Simulation summary

Within DFT (r2SCAN), Sr2Ca3Sn4 [P21/c] is found to have a ρλ along the worst axis of 79.9 ×10⁻¹⁶ Ω m².

Al3PtY10 [P6_3/mmc, No. 194] was studied in DFT (r2SCAN), where its DOS at E_F equals 0.74 per eV per atom.

Within MACE-MPA-0 (machine-learned potential), NiNbHfSi3 [Amm2, No. 38] is found to have an E_f of -0.47 eV per atom.

Within N12-SX, SbPOCl8 [Pnma, No. 62] (0.5 GPa) is found to have a computed energy gap of 3.33 eV.

Within r2SCAN+U, Nb2Co4O9 [P-3c1, No. 165] is found to have a rigidity modulus of 54.5 GPa, a tensile modulus of 148 GPa, a Poisson's ratio σ of 0.36, a mass density of 5.73 g/cm^3, a modulus of hydrostatic compression of 174 GPa and an A^U of 0.64. Experimentally, it has a bulk modulus of 158.2 GPa (equation-of-state fit to high-pressure cell volumes).

Within hybrid DFT (HSE06), a Eu_{Sr} center in melt-quenched amorphous O-Sr-Ti (20 at.% Sr and 20 at.% Ti, balance O) (remark: this method missed its lab check; a learned potential made the glass) is found to have a trap level σ over sites (vertical transition +1 → 0, energies from E_v) of 0.11 eV and a trap level σ over sites (vertical transition 0 → +1, energies from E_v) of 0.12 eV.

Within SevenNet-l3i5 (machine-learned potential), Li2SrSiO4 [I-42m] is found to have a volume per atom of 11.5 Å^3/atom.

A Cr_{Sn} center in SnZnLi2Se4 [Pc, No. 7] was studied in r2SCAN with HSE06 band edges, where its zero-phonon line for hole capture in charge state -1 equals 1.69 eV, its lattice reorganization energy λ (h⁺ capture, initial q = -1) equals 0.45 eV, its ⟨ħω⟩ (h⁺ capture, initial q = -1) equals 25 meV, its lower bound on the Huang–Rhys factor S for hole capture in charge state -1 equals 18.1, its classical energy barrier for hole capture by multiphonon emission at charge -1 equals 0.85 eV and its peak emission energy E_em for hole capture at charge -1 (if radiative) equals 1.24 eV.

SrTi4O8 [P-1] was studied in r2SCAN+U and HSE06, where its static k value equals 24.1.

the BiAlO3(11-20) (R3c)/Ta2O5(100) (C2/c) interface was studied in r2SCAN+rVV10, where its shortest nearest-neighbour distance across the interface equals 1.98 Å.

Within HISS, a sheet of SnZnSSe [P3m1] (2 layers) is found to have a computed energy gap of 1.72 eV.

Within r2SCAN-L, wurtzite-derived zinc silicon nitride is found to have a computed energy gap of 3.52 eV.

Within PBEsol+DMFT, RuMgO4 [Pnc2, No. 30] (under biaxial strain of +1.6% in the (001) plane) is found to have a computed energy gap of 0.00 eV.

AgYBaTe3 [Cmcm, No. 63] was studied in DFT (r2SCAN), where its lattice thermal conductivity along the most conductive direction at 300 K (BTE, r2SCAN) equals 1.71 W/(m K) and its fraction of bulk lattice thermal conductivity retained at a grain size of 50 nm at 300 K (r2SCAN) equals 67.9 %.

Within DFT (r2SCAN), LaSrON [R3m, No. 160] is found to have a La–N nearest-neighbor distance of 2.48 Å and a Sr–O nearest-neighbor distance of 2.61 Å.

Within DFT (r2SCAN), Zr3SnO4F6 [Fm-3m] is found to have a splitting of the top two valence bands of 2.14 eV.